{"compound": "monoclinic KCuFeCl₅", "space_group": "#15", "method": "HSE06 hybrid DFT", "computed energy band gap [eV]": 0.88}
{"compound": "trigonal Sr₃Se₂S", "space_group": "#164", "system": "temperature: 300 K", "method": "r2SCAN+rVV10", "κ_lat (a axis) [W/m-K]": 8.7, "b-axis lattice thermal conductivity [W/m-K]": 8.7, "lattice thermal conductivity along [001] [W/m-K]": 8.5}
{"compound": "tetragonal Sr₄SbPBr₂", "space_group": "#119", "system": "P = 1 GPa", "method": "DFT (PBEsol)", "lowest optical phonon frequency at Γ (imaginary shown as negative) [cm-1]": 46.46}
{"compound": "orthorhombic MoIr₂", "space_group": "#62", "method": "r2SCAN meta-GGA", "stiffness matrix element C11 [GPa]": 591, "stiffness matrix element C12 [GPa]": 223, "stiffness matrix element C13 [GPa]": 213, "stiffness matrix element C22 [GPa]": 681, "stiffness matrix element C23 [GPa]": 210, "stiffness matrix element C33 [GPa]": 597}
{"compound": "triclinic Cu(C₃H₄O₃N)₂·2H₂O", "space_group": "#2", "method": "r2SCAN+rVV10", "stiffness matrix element C11 [GPa]": 40.0, "stiffness matrix element C12 [GPa]": 20.0, "stiffness matrix element C13 [GPa]": 15.5, "stiffness matrix element C22 [GPa]": 27.0, "stiffness matrix element C23 [GPa]": 15.9, "stiffness matrix element C33 [GPa]": 33.5}
{"compound": "tetragonal MnRh₅Ga₄", "space_group": "#123", "method": "r2SCAN meta-GGA", "maximum ρλ over the transport axes [×10⁻¹⁶ Ω m²]": 29.9, "spin polarization of the current [%]": 19}
{"compound": "tetragonal SrCoNiAs₂", "space_group": "#119", "method": "r2SCAN meta-GGA", "unscreened intraband plasma energy [eV]": 4.21, "lowest principal unscreened plasma frequency [eV]": 3.68, "lowest plasmon excitation energy [eV]": 15.47, "−ε1/ε2 at 633 nm": 0.28, "solar absorptivity of the opaque material [%]": 48, "luminous transmittance T_lum for a 10 nm thin film [%]": 49}
{"compound": "hexagonal WS (tungsten monosulfide)", "space_group": "#187", "method": "r2SCAN-L", "DOS within ~0.2 eV of EF [states/eV per atom]": 0.894, "average Fermi velocity [10⁵ m/s]": 5.491}
{"compound": "monoclinic YIn₃S₆", "space_group": "#11", "system": "N dopant on a S site (N_S), on the 2e position, fractional coordinates 0.96, 0.25, 0.1", "method": "HSE06 hybrid DFT", "(3+/2+) triple donor level above the valence band [eV]": 0.18, "(3+/2+) triple donor level below the conduction band [eV]": 1.79, "(2+/+) double donor level above the valence band [eV]": 0.58, "(2+/+) double donor level below the conduction band [eV]": 1.39, "(+/-) transition level above the valence band [eV]": 1.06, "(+/-) transition level below the conduction band [eV]": 0.91}
{"compound": "trigonal Zr₂TiVN₄", "space_group": "#156", "system": "same cell size and shape as Zr₂TiNbN₄", "method": "DFT-LDA", "DOS within ~0.2 eV of EF [states/eV per atom]": 0.558}
{"compound": "Dy3Os", "space_group": "Pnma", "method": "r2SCAN meta-GGA", "remark": "metallic, and in good metals electrons carry most of the heat", "ratio of bulk to shear moduli (K/G)": 2.21, "vl [km s⁻¹]": 3.21, "transverse sound velocity [km s⁻¹]": 1.71, "mean acoustic wave velocity [km s⁻¹]": 1.91, "θ_Debye [K]": 191, "theoretical minimum κL [W/m-K]": 0.42}
{"compound": "monoclinic NiPt₈Au₂", "space_group": "#12", "method": "r2SCAN meta-GGA", "computed energy band gap [eV]": 0.00}
{"compound": "triclinic YCuW₂O₈", "space_group": "#2", "system": "F dopant on an O site (F_O), Wyckoff position 2i (0.49, 0.27, 0.07)", "method": "HSE06 hybrid DFT", "(+/0) donor level above the valence band [eV]": 1.15, "donor ionization energy (+/0) [eV]": 1.21}
{"compound": "orthorhombic CsOH (cesium hydroxide)", "space_group": "#36", "method": "r2SCAN meta-GGA", "shear modulus [GPa]": 11, "Young's modulus of elasticity [GPa]": 28}
{"compound": "Ba6RhZn2", "space_group": "P21/c", "method": "r2SCAN meta-GGA", "DOS at EF [per eV per atom]": 0.80}
{"compound": "hexagonal Hf₃Ti₃CoSeS", "space_group": "#174", "method": "DFT (PBEsol)", "remark": "without LO-TO splitting", "highest phonon wavenumber at q = 0 (without LO–TO splitting) [cm-1]": 303}
{"compound": "TiAlN₂(110) [rock salt (100)] covered by ZrN(100), coincidence cell 2", "method": "r2SCAN+rVV10", "separation work [J/m2]": 1.30, "shortest distance across the interface [Å]": 2.00, "Φ(ZrN) − Φ(TiAlN₂) [eV]": -0.360}
{"compound": "monoclinic PtPdIr₆Si₄", "space_group": "#6", "method": "DFT (PBEsol)", "average volume per atom [Å³/atom]": 13.5}
{"compound": "monoclinic BaMnSe₂", "space_group": "#14", "method": "r2SCAN+rVV10", "ω_max [cm-1]": 268, "frequency of the uppermost LO branch as q → 0 [cm-1]": 268, "average phonon frequency ⟨ω⟩ [cm-1]": 125, "Debye temperature from the first moment of the phonon density of states [K]": 239, "largest phonon band gap [cm-1]": 10, "vibrational zero-point energy [meV/atom]": 23.2}
{"compound": "cubic Ga₃Se₄", "space_group": "#215", "method": "r2SCAN+rVV10", "unscreened intraband plasma energy [eV]": 3.58, "lowest plasmon excitation energy [eV]": 1.38, "width of the transparent region above the plasmon frequency [eV]": 0.00, "solar absorptivity of the opaque material [%]": 66, "luminous transmittance T_lum for a 10 nm thin film [%]": 93, "average imaginary part of the interband relative permittivity (800–2500 nm)": 3.3}
{"compound": "trigonal BaAlSiH", "space_group": "#156", "method": "r2SCAN meta-GGA", "remark": "signs depend on the cell's orientation", "r33^el [pm/V]": -12.1, "r51^el [pm/V]": -1.91, "r22^el [pm/V]": -0.28, "r13^el [pm/V]": -1.55}
{"compound": "Al3(PO4)2F3·7H2O", "space_group": "P-1", "method": "r2SCAN+rVV10", "average volume per atom [Å³/atom]": 8.5, "observed": "volume = 8.72 Å³/atom (diffraction)"}
{"compound": "tetragonal PrRh₂Si₂", "space_group": "#139", "method": "r2SCAN meta-GGA", "shear modulus [GPa]": 89, "Young's modulus of elasticity [GPa]": 222}
{"compound": "hexagonal NpCl₃ (neptunium trichloride)", "space_group": "#176", "method": "PBEsol+U", "average volume per atom [Å³/atom]": 25.0, "observed": "volume = 25.36 Å³/atom (diffraction)"}